Task: estimate the HISS result for AlB2-type CrB2 in P6/mmm.
Answer: V/N 7.9 Å3/atom
Measurements on CrB2 (P6/mmm) find a volume of 7.82 Å³/atom (diffraction).

Task: estimate the r2SCAN+U result for KNp2Cl8 in P-1.
Answer: Fermi-level DOS projected onto Np 6d orbitals (per eV per Np atom) 0.024, Fermi-level DOS projected onto Np 5f orbitals (per eV per Np atom) 2.10 and Fermi-level DOS projected onto Cl 3p orbitals (per eV per Cl atom) 0.048

Task: estimate the DFT (r2SCAN) result for La2ZnPdO6 in P2_1/c (at 300 K).
Answer: a-axis phonon thermal conductivity κ_ph 4.2 W/m·K, LTC along the b-axis 3.3 W/m·K and κ_lat (c axis) 4.3 W/m·K

Task: estimate the r2SCAN+rVV10 with HSE06 band edges result for the In_{Na} defect in NaInSnS4 in I-4 (remark: further charges may be stable).
Answer: (2+/+) thermodynamic transition level above the valence band edge 1.59 eV, (2+/+) thermodynamic transition level below the conduction band edge 1.59 eV, (+/0) thermodynamic transition level above the valence band edge 1.77 eV and (+/0) thermodynamic transition level below the conduction band edge 1.40 eV

Task: estimate the DFT (r2SCAN) result for Cu2GaAlS4 in I-4 (+1.5% uniaxial strain along [110]).
Answer: V/N 18.6 Å3/atom

Q: What does r2SCAN+rVV10 give for CsK2CeI8 in P2/m?
A: The Ce–I nearest-neighbor distance is 3.02 angstrom, the NN I–I separation is 3.20 angstrom, the K–I nearest-neighbor distance is 3.54 angstrom and the Cs–I nearest-neighbor distance is 3.91 angstrom.

Q: What does DFT (r2SCAN) give for LaPt4Au in F-43m?
A: The density of electronic states at ε_F is 0.52 per eV per atom.

Q: What does optB88-vdW give for LiV3O8 in P21/m?
A: The E_form is -2.54 eV per atom.

Task: estimate the hybrid DFT (HSE06) result for AgGa5Se8 in P1.
Answer: theoretical lowest direct bandgap 2.02 eV and theoretical E_g (with SOC) 1.94 eV

Task: estimate the hybrid DFT (HSE06) result for the Sr_{i}^0 defect in Sr4MoVO8 in Cmmm (28-atom cell, from the pure elements) (remark: doubtful: it includes the strain energy of another functional's geometry).
Answer: formation enthalpy 3.00 eV

Q: What does DFT (r2SCAN) give for the (001) Th5Si4 surface in P4_12_12?
A: The surface energy σ is 1.25 J/m^2.

Task: estimate the GW (G0W0 from HSE06) result for CdGeTeO6 in P312.
Answer: theoretical minimum vertical band gap 5.392 eV

Task: estimate the r2SCAN+rVV10 result for GdUH2I4 in P-6m2 (at 300 K).
Answer: median speed of the phonons responsible for heat conduction along the easiest heat-flow direction 1.5 km/s and median phonon lifetime (heat-carrying modes, κ_max direction) 21 ps

Q: What does SevenNet-0 (machine-learned potential) give for RuCoNiAl3 in P4mm?
A: The frequency of the highest optical mode at Γ in the computed cell is 355.6 cm⁻¹.

Q: What does r2SCAN+U give for CsGaUI6 in P-31c?
A: The EFG tensor eigenvalue V_zz for Cs is -1.93 ×10²¹ V/m², the asymmetry parameter η of the Cs EFG tensor is 0.33, the magnitude of C_Q(Cs) is 0.160 MHz, the frequency of the uppermost Cs NQR line is 0.034 MHz, the EFG tensor eigenvalue V_zz for Ga is 0.19 ×10²¹ V/m² and the asymmetry parameter η of the Ga EFG tensor is 0.85.

Task: estimate the SevenNet-l3i5 (machine-learned potential) result for Nb2SiSb3 in P-4m2.
Answer: elastic stiffness constant C44 47.02 GPa and ν (Hill average) 0.388

Q: What does DFT (r2SCAN) give for Mg2CdO3 in Cc?
A: The 1D u_rms(Mg) at 0 K is 0.050 angstrom, the 1D u_rms(Cd) at 0 K is 0.040 angstrom and the 1D u_rms(O) at 0 K is 0.055 angstrom.

Task: estimate the r2SCAN+rVV10 result for KLiPaTe3 in Cmcm.
Answer: m*_DOS (electrons) 9.5 m_0, effective density of states at the conduction band edge at 300 K 7.3e+20 cm^-3, splitting between the lowest CB and the next like-spin CB 0.00 eV, m_h* (DOS) 28 m_0, effective valence band density of states (300 K) 3.7e+21 cm^-3 and energy offset ΔE to the next same-spin valence band 0.00 eV

Task: estimate the DFT (r2SCAN) result for La2NiPt3Sb4 in P-4m2.
Answer: average Bader volume of La 22.9 Å³, average Bader volume of Ni 16.1 Å³, average Bader volume of Pt 24.5 Å³ and average Bader volume of Sb 22.4 Å³

Task: estimate the DFT (r2SCAN) result for Pd4Cu3Bi in P4/mmm.
Answer: Fermi-level DOS projected onto Pd 4d orbitals (per eV per Pd atom) 0.28, Fermi-level DOS projected onto Cu 3d orbitals (per eV per Cu atom) 0.12, Fermi-level DOS projected onto Bi 6s orbitals (per eV per Bi atom) 0.11 and Fermi-level DOS projected onto Bi 6p orbitals (per eV per Bi atom) 0.51

Task: estimate the r2SCAN+U result for GdTiO3 in Pnma.
Answer: Gd atomic magnetic moment μ(Gd) 6.83 μB and Ti atomic magnetic moment μ(Ti) -0.67 μB

Q: What does r2SCAN+rVV10 give for amorphous Zr65Ta35 oxide (remark: a learned potential made the glass; this method failed its lab check; its conductivities tend to be low)?
A: The Allen–Feldman thermal conductivity κ_AF at T = 600 K is 1.06 W/m·K.

Task: estimate the DFT (r2SCAN) result for CuZn2InSe4 in I-42m.
Answer: ΔE_hull 5 meV per atom, cohesive energy 3.12 eV per atom and D_calc 5.49 g/cc

Q: What does PBEsol+DMFT give for MoTeS4 in P2/m (+3% biaxial strain in the (100) plane, other dimensions held)?
A: The largest lasting magnetic moment of any d shell in the paramagnetic regime is 1.783 μB and the maximum instantaneous local moment of a d shell is 2.373 μB.

Q: What does DFT (r2SCAN) give for Nb2Rh5Pt5 in C2/m?
A: The R(450 nm) is 67 %, the R(550 nm) is 66 %, the R(633 nm) is 66 % and the R(650 nm) is 66 %.

Task: estimate the DFT (r2SCAN) result for Y2Pd2In3 in C2/m.
Answer: unscreened Drude plasma frequency ħω_p 3.99 eV, lowest of the three principal unscreened plasma energies 3.72 eV, position of the lowest plasmon resonance 12.21 eV, localised surface plasmon Q factor (−ε_1/ε_2) for 633 nm light 0.25, percentage of solar radiation absorbed by an opaque slab 39 % and T_lum (film thickness 10 nm) 30 %

Q: What does r2SCAN+rVV10 give for TlAgTeCl6 in P312?
A: The ΔE_hull is 49 meV per atom, the cohesive energy is 2.61 eV per atom, the D_calc is 3.97 g/cc and the formation energy E_f calculated with spin–orbit coupling (SOC) is -0.812 eV per atom.

Task: estimate the DFT (r2SCAN) result for HoPdSn in P-62m.
Answer: EFG tensor eigenvalue V_zz for Sn 9.18 ×10²¹ V/m² and asymmetry parameter η of the Sn EFG tensor 0.58

Task: estimate the r2SCAN+rVV10 with HSE06 band edges result for Cmc21 Ag2GeS3(110) on P4/nmm BaZrN2(001).
Answer: valence band offset of the film with respect to the substrate -0.55 eV and conduction band offset of the film with respect to the substrate -0.91 eV

Q: What does DFT (r2SCAN) give for CaBi2TaO8 in Cmmm?
A: The V/N is 13.8 Å3/atom.

Task: estimate the DFT (r2SCAN) result for Cu2CdO4 in I4_1/a.
Answer: m*_DOS (electrons) 3.2 m_0, effective density of states at the conduction band edge at 300 K 1.5e+20 cm^-3, energy separation to the next conduction band 0.82 eV, hole effective mass m_p* 3.5 m_0, m_h* (DOS) 3.5 m_0 and effective valence band density of states (300 K) 1.6e+20 cm^-3

Q: What does DFT (PBEsol) give for the V_{O}^0 defect (next to 1 Mn and 2 Sc) in Sc2MnTeO8 in Cmmm (24-atom cell)?
A: The total magnetization of the cell is 7.968 μB and the maximum atom-resolved spin moment is 3.256 μB.